Simulation summary

HSE06 hybrid DFT run on CuAlBr3Cl (P1) finished: calculated Eg = 4.28 eV [lab value: CuAlBr3Cl (alloy, P-42c): optical gap 4.39 eV (diffuse reflectance onset)]
HSE06 hybrid DFT run on AgF3 (P6122) finished: calculated Eg = 2.05 eV
DD-RSH-CAM+SOC run on BaSrZn2O4 (Pmn21) finished: calculated Eg = 5.30 eV
HSE06 hybrid DFT run on CsZn2(BO3)Cl2 (R32) finished: calculated Eg = 5.63 eV
vdW-DF-cx run on La4Ni3O10 (Cmce) finished: calculated Eg = 0.00 eV
HSE06 hybrid DFT run on Sr13Mn8O30 (P-1) finished: calculated Eg = 1.44 eV
HSE06 hybrid DFT run on InGa2Sb3 (I-4m2), at 2 GPa finished: calculated Eg = 0.74 eV
HSE06 hybrid DFT run on Tl2BiFeO6 (C2/c) finished: calculated Eg = 2.36 eV
r2SCAN meta-GGA run on Ba4CoFeN4 (P21/m) finished: calculated Eg = 0.21 eV
r2SCAN meta-GGA run on Bi2SbS4 (Imma), +1% strain applied along the [100] axis finished: calculated Eg = 0.00 eV
HSE06 hybrid DFT run on C2H8N2O3 (Pna21) finished: calculated Eg = 5.65 eV
DFT (PBEsol) run on Ta2Ti3C5(001) slab (Immm), 7.7-Å-thick slab finished: calculated Eg = 0.00 eV
DD-RSH-CAM with spin-orbit coupling run on Ba2SeO5 (I4mm) finished: calculated Eg = 6.03 eV
sX-LDA run on Sb4SSe3Te2 (R3m), -3% (0001) biaxial strain finished: calculated Eg = 0.48 eV
SOGGA run on Co10NiPtAl4 (Imm2), -1.5% strain applied along the [100] axis finished: calculated Eg = 0.00 eV
r2SCAN meta-GGA run on Zr2Pd9Zn (P4/mmm) finished: calculated Eg = 0.00 eV